La$_2$Si$_6$O$_{15}$ [R$\bar{3}$c, #167]
functional: r2SCAN meta-GGA
remark: without LO-TO splitting
highest Γ-point phonon frequency: 1220 cm-1

Cr$_3$MgO$_6$ [R3, #146]
functional: r²SCAN+rVV10
net magnetic moment μ: 0.0 μB/atom

BeF2 [Fd-3m]
functional: HSE06 hybrid DFT
net magnetic moment μ: 0.0 μB/atom

LiNbO2 [P63/mmc], at 8 GPa
functional: optB86b-vdW
hole effective mass m$_h$* harmonically averaged over directions: 0.618 m0

Bi$_2$Rb$_3$Br$_9$ [P1, #1]
functional: r2SCAN meta-GGA
cell volume per atom: 42 Å³/atom

ZnSnS2 [P4/nmm], at 2 GPa
functional: r²SCAN+rVV10
remark: doubtful
cell volume per atom: 23 Å³/atom

YbLa$_3$ [Pm$\bar{3}$m, #221]
functional: DFT (PBEsol)
electron-phonon-coupling-weighted log-average phonon energy: 6.9 meV
London magnetic penetration depth of the defect-free crystal: 61 nm
clean-limit coherence length: 66 nm
superconducting gap anisotropy on the Fermi surface: 36 %
product λ⟨ω²⟩ of EPC constant and mean square phonon frequency: 53 meV²
thermodynamic critical field H$_c$ at 0 K: 58 mT

Bi$_2$O$_2$Se (bismuth oxyselenide) [I4/mmm, #139], +2.25% (001) biaxial strain, out-of-plane dimension fixed
functional: DFT (PBE)
remark: doubtful: the gap is so narrow that the bands may be inverted
effective mass of electrons: 0.15 m0
experiment: unstrained Bi2O2Se (body-centred tetragonal, I4/mmm): electron mass 0.14 m_e (single crystal, in the basal plane, 10 K, ARPES)

Ni2GeSi [Pmm2], (110) surface, 11.4 Å film
functional: PW91
work function φ: 4.7 eV

TlLaI4 [C2/m]
functional: r²SCAN+rVV10
theoretical density: 5.12 g/cc
signed distance to the hull of all other phases (positive above): 85 meV atom⁻¹
E$_{coh}$: 3.42 eV/atom

CrVBr$_6$, atomically thin sheet
functional: DFT (PBE)
remark: doubtful
net magnetic moment μ: 0.6 μB/atom

Ru$_2$KGe$_2$ [I4/mmm, #139]
functional: r2SCAN meta-GGA
elastic shear modulus: 41 GPa
Young's modulus: 84 GPa

Be$_2$Fe$_2$MnLu [Cmmm, #65]
functional: r2SCAN meta-GGA
largest site-resolved magnetic moment: 3.09 μB
saturation magnetic polarisation J$_s$: 1.01 T
spin polarization ratio at the Fermi energy (absolute value): 40 %
energetic preference for ferromagnetism over the lowest-lying alternative ordering: 52 meV per magnetic atom

NiFe$_2$MnB$_2$ [Fmm2, #42]
functional: r2SCAN meta-GGA
net magnetic moment μ: 1.3 μB/atom

Tl$_2$CaP$_2$ [P6$_3$/mmc, #194]
functional: r2SCAN meta-GGA
net magnetic moment μ: 0.0 μB/atom

MnCa$_4$O$_5$ [I4/m, #87]
functional: r²SCAN+U
enthalpy of formation: -3.0 eV/atom

NH4MnF3 [P-43m]
functional: r²SCAN+rVV10
theoretical density: 2.91 g/cc
E$_{coh}$: 3.86 eV/atom
experiment: NH4MnF3 (cubic perovskite, Pm-3m): density 2.76 g/cm³ (pycnometry)

K2Cu2Cd(CN)6 [C2/m]
functional: r2SCAN meta-GGA
signed distance to the hull of all other phases (positive above): 269 meV atom⁻¹

HfTa$_3$C$_4$ [P4/mmm, #123]
functional: r2SCAN meta-GGA
electronic density of states near the Fermi level (within about 0.2 eV): 0.295 states/eV per atom
Voigt–Reuss–Hill shear modulus: 223.0 GPa
VRH Young's modulus: 541.1 GPa
elastic constant C$_{11}$: 595.2 GPa
elastic constant C$_{12}$: 211.1 GPa
elastic constant C$_{13}$: 139.8 GPa

rutile tin dioxide, at 8 GPa
functional: rigid-ion Morse (force field)
cell volume per atom: 12 Å³/atom
experiment: SnO2 (P42/mnm) at ambient pressure: volume 11.92 Å³/atom (diffraction)

Au2SO4 [C222]
functional: DFT (PBE)
Fröhlich α$_e$: 0.78
binding energy of the large electron polaron: 53.8 meV
Fröhlich α$_h$: 0.84
large hole polaron binding energy: 59.8 meV
high-frequency dielectric constant ε$_∞$ used in the polaron model: 3.50
ε$_{static}$ (polaron model input): 4.3

Al3Ag [P4/mmm]
functional: DFT (PBEsol)
electronic density of states near the Fermi level (within about 0.2 eV): 0.309 states/eV per atom
average v$_F$: 11.08 10⁵ m/s
Voigt–Reuss–Hill shear modulus: 43.03 GPa
VRH Young's modulus: 111.9 GPa
elastic constant C$_{11}$: 167.5 GPa
elastic constant C$_{12}$: 57.54 GPa

Na2Te [Fm-3m]
functional: DFT (PBEsol)
cell length a: 7.237 angstrom
theoretical density: 3.042 g/cc
average nearest-neighbour interatomic distance: 3.134 angstrom
minimum first-shell distance around Na: 3.134 angstrom
longest center-to-vertex distance in the Na coordination polyhedron: 3.134 angstrom
experiment: a = 7.314 Å (antifluorite), density 2.93 g/cm³ (fluorite, X-ray)

cristobalite-type boron phosphate [I$\bar{4}$, #82], at 4.5 GPa
functional: DFT (PBEsol)
cell volume per atom: 10 Å³/atom
experiment: BPO4 (I-4) at ambient pressure: volume 10.38 Å³/atom (diffraction)

NiZnO$_2$ [R$\bar{3}$m, #166]
functional: r²SCAN+U
theoretical density: 6.86 g/cc
signed distance to the hull of all other phases (positive above): 61 meV atom⁻¹

Cu$_4$KAs$_2$ [R$\bar{3}$m, #166]
functional: r²SCAN+rVV10
theoretical density: 6.01 g/cc
signed distance to the hull of all other phases (positive above): -22 meV atom⁻¹
E$_{coh}$: 3.59 eV/atom
density of states at the Fermi level: 0.28 per eV per atom

RuO$_2$ (ruthenium dioxide) [P4$_2$/mnm, #136]
functional: DFT (PBEsol)
cell length a: 4.466 angstrom
c: 3.092 angstrom
theoretical density: 7.167 g/cc
average nearest-neighbour interatomic distance: 1.933 angstrom
minimum first-shell distance around Ru: 1.933 angstrom
longest center-to-vertex distance in the Ru coordination polyhedron: 1.972 angstrom
experiment: a = 4.5, c = 3.107 Å, density 6970 kg/m³ (tetragonal, 298 K)

cubic perovskite strontium stannate
functional: PBE+D3
ω$_{max}$(Γ) of the simulation cell: 814.8 cm-1

TiWCSi [Pmm2, #25]
functional: DFT (PBEsol)
enthalpy of formation: -0.2 eV/atom

SnAgMg [F$\bar{4}$3m, #216], keeping the MgCuSn lattice
functional: DFT-LDA
electronic density of states near the Fermi level (within about 0.2 eV): 0.306 states/eV per atom
average v$_F$: 11.02 10⁵ m/s

NiWO4 [P2/c]
functional: r²SCAN+U
net magnetic moment μ: 0.0 μB/atom

O3-sodium cobalt oxide [R$\bar{3}$m, #166], (11$\bar{2}$0)-oriented surface, thickness t = 7.2 Å
functional: DFT (PBEsol)
average nearest-neighbour interatomic distance: 1.970 angstrom
vertical distance between the film's topmost and bottommost nuclei: 6.449 angstrom
shortest nearest-neighbor distance: 1.818 angstrom